Computed values

crystal, symmetry, functional, result, lab value
orthorhombic Sb2Se3, Pnma, r2SCAN+rVV10, modulus of rigidity 9.8 GPa; Young's modulus E 25.3 GPa; Poisson's ratio (μ) 0.29; D_calc 5.35 g/cm^3; bulk modulus (K) 16.8 GPa; universal anisotropy 2.0, "density 5.89 g/cm³ (orthorhombic, single crystal, 293 K), bulk modulus 32.7 GPa (powder, pressure-volume equation of state)"
AgCs2F4, No. 139, DFT (r2SCAN), modulus of rigidity 12.2 GPa; Young's modulus E 32.9 GPa; Poisson's ratio (μ) 0.35; D_calc 5.11 g/cm^3; bulk modulus (K) 35.5 GPa; universal anisotropy 0.82, -
Y5Pt2Bi, I4/mcm, DFT (r2SCAN), modulus of rigidity 23.7 GPa; Young's modulus E 63.8 GPa; Poisson's ratio (μ) 0.34; D_calc 8.25 g/cm^3; bulk modulus (K) 67.9 GPa; universal anisotropy 1.4, -
ScBe13, Fm-3c, DFT (r2SCAN), modulus of rigidity 127 GPa; Young's modulus E 278 GPa; Poisson's ratio (μ) 0.10; D_calc 2.13 g/cm^3; bulk modulus (K) 115 GPa; universal anisotropy 0.13, density 2.088 g/cm³ (X-ray density)
Cu6S8SnW, No. 216, DFT (r2SCAN), modulus of rigidity 25.3 GPa; Young's modulus E 66.9 GPa; Poisson's ratio (μ) 0.32; D_calc 4.95 g/cm^3; bulk modulus (K) 63.5 GPa; universal anisotropy 0.51, "density 4.88 g/cm³ (kiddcreekite, cubic, X-ray density)"
nickel ditelluride, No. 186, r2SCAN+rVV10, modulus of rigidity 14.8 GPa; Young's modulus E 40.3 GPa; Poisson's ratio (μ) 0.36; D_calc 7.44 g/cm^3; bulk modulus (K) 44.4 GPa; universal anisotropy 4.9, "NiTe2 (P-3m1): bulk modulus 53.3 GPa (synchrotron powder XRD at room temperature); NiTe2 (melonite, P-3m1): density 7.73 g/cm³ (calculated from X-ray cell)"
As3NSn2Zn2, No. 5, DFT (r2SCAN), modulus of rigidity 39.7 GPa; Young's modulus E 101 GPa; Poisson's ratio (μ) 0.28; D_calc 5.81 g/cm^3; bulk modulus (K) 75.4 GPa; universal anisotropy 0.63, -
IrSbSn, No. 216, DFT (r2SCAN), modulus of rigidity 15 GPa; Young's modulus E 45 GPa, -
Al4Au2LaSi, No. 129, DFT (r2SCAN), modulus of rigidity 60.4 GPa; Young's modulus E 153 GPa; Poisson's ratio (μ) 0.27; D_calc 7.24 g/cm^3; bulk modulus (K) 109 GPa; universal anisotropy 0.22, -
AsCdGeP, No. 9, DFT (r2SCAN), modulus of rigidity 34.8 GPa; Young's modulus E 89.0 GPa; Poisson's ratio (μ) 0.28; D_calc 5.07 g/cm^3; bulk modulus (K) 67.3 GPa; universal anisotropy 0.68, -
MoBr3, P63/mcm, r2SCAN+U+rVV10, modulus of rigidity 6.2 GPa; Young's modulus E 16.2 GPa; Poisson's ratio (μ) 0.31; D_calc 4.66 g/cm^3; bulk modulus (K) 13.2 GPa; universal anisotropy 7.0, "density 4.89 g/cm³ (hexagonal, 298 K)"
MgZrPd4Zn2, P4/mmm, DFT (r2SCAN), modulus of rigidity 27.3 GPa; Young's modulus E 76.9 GPa; Poisson's ratio (μ) 0.41; D_calc 8.98 g/cm^3; bulk modulus (K) 141 GPa; universal anisotropy 16, -
AsN3Zn2, No. 36, DFT (r2SCAN), modulus of rigidity 88 GPa; Young's modulus E 226 GPa, -
Zr4RhGa, I422, DFT (r2SCAN), modulus of rigidity 38.0 GPa; Young's modulus E 104 GPa; Poisson's ratio (μ) 0.36; D_calc 7.47 g/cm^3; bulk modulus (K) 125 GPa; universal anisotropy 0.62, -
Au2FePd3, No. 65, DFT (r2SCAN), modulus of rigidity 42.6 GPa; Young's modulus E 118 GPa; Poisson's ratio (μ) 0.38; D_calc 13.7 g/cm^3; bulk modulus (K) 168 GPa; universal anisotropy 2.4, -
KP2PdRb, No. 36, r2SCAN+rVV10, modulus of rigidity 26 GPa; Young's modulus E 66 GPa, -
Cu3AsSe4, P-43m, DFT (r2SCAN), modulus of rigidity 21.6 GPa; Young's modulus E 58.5 GPa; Poisson's ratio (μ) 0.36; D_calc 5.63 g/cm^3; bulk modulus (K) 68.6 GPa; universal anisotropy 0.45, "Cu3AsSe4 (I-42m): shear modulus 25.2 GPa (298 K, ultrasound), Young's modulus 70 GPa (298 K), density 5.61 g/cm³"
Hg3Te4Tl2, No. 15, r2SCAN+rVV10, modulus of rigidity 13 GPa; Young's modulus E 32 GPa, -
ordered Ni3Ge0.5Si0.5, No. 123, DFT (r2SCAN), modulus of rigidity 105 GPa; Young's modulus E 273 GPa, -
Dy2Ge2Ru, No. 12, DFT (r2SCAN), modulus of rigidity 57 GPa; Young's modulus E 145 GPa, -
Co4Ga4La3, No. 217, DFT (r2SCAN), modulus of rigidity 42.0 GPa; Young's modulus E 107 GPa; Poisson's ratio (μ) 0.27; D_calc 7.35 g/cm^3; bulk modulus (K) 78.7 GPa; universal anisotropy 0.00, -
Co3(PO4)2·8H2O, No. 12, r2SCAN+U+rVV10, modulus of rigidity 30.2 GPa; Young's modulus E 76.3 GPa; Poisson's ratio (μ) 0.26; D_calc 2.91 g/cm^3; bulk modulus (K) 49.2 GPa; universal anisotropy 0.79, density 2.769 g/cm³ (298 K)
Ni4Sc3Ti, No. 123, DFT (r2SCAN), modulus of rigidity 51.1 GPa; Young's modulus E 135 GPa; Poisson's ratio (μ) 0.32; D_calc 5.76 g/cm^3; bulk modulus (K) 127 GPa; universal anisotropy 0.03, -
CCa2Ga2Ru2, No. 12, DFT (r2SCAN), modulus of rigidity 37.4 GPa; Young's modulus E 96.4 GPa; Poisson's ratio (μ) 0.29; D_calc 5.59 g/cm^3; bulk modulus (K) 74.7 GPa; universal anisotropy 1.7, -
stannite CuZn2InS4, I-42m, DFT (r2SCAN), modulus of rigidity 31 GPa; Young's modulus E 83 GPa, -
Nd2MgGeO6, P21/c, DFT (r2SCAN), modulus of rigidity 95 GPa; Young's modulus E 239 GPa, -
Ca6Te5, No. 12, r2SCAN+rVV10, modulus of rigidity 23.5 GPa; Young's modulus E 57.9 GPa; Poisson's ratio (μ) 0.23; D_calc 3.93 g/cm^3; bulk modulus (K) 35.7 GPa; universal anisotropy 0.40, -
La3Si2O, Cmmm, r2SCAN+rVV10, modulus of rigidity 45 GPa; Young's modulus E 115 GPa, -
Cu2S5Sb2, No. 12, r2SCAN+rVV10, modulus of rigidity 14.2 GPa; Young's modulus E 38.0 GPa; Poisson's ratio (μ) 0.33; D_calc 4.53 g/cm^3; bulk modulus (K) 30.9 GPa; universal anisotropy 2.7, -
SrMg2Pd, Cmcm, DFT (r2SCAN), modulus of rigidity 17.6 GPa; Young's modulus E 45.8 GPa; Poisson's ratio (μ) 0.30; D_calc 3.97 g/cm^3; bulk modulus (K) 37.0 GPa; universal anisotropy 0.46, -
LaY2Cu6, P6/mmm, DFT (r2SCAN), modulus of rigidity 18.5 GPa; Young's modulus E 51.5 GPa; Poisson's ratio (μ) 0.39; D_calc 6.79 g/cm^3; bulk modulus (K) 76.6 GPa; universal anisotropy 0.42, -
Si4TiW, No. 22, DFT (r2SCAN), modulus of rigidity 135 GPa; Young's modulus E 323 GPa, -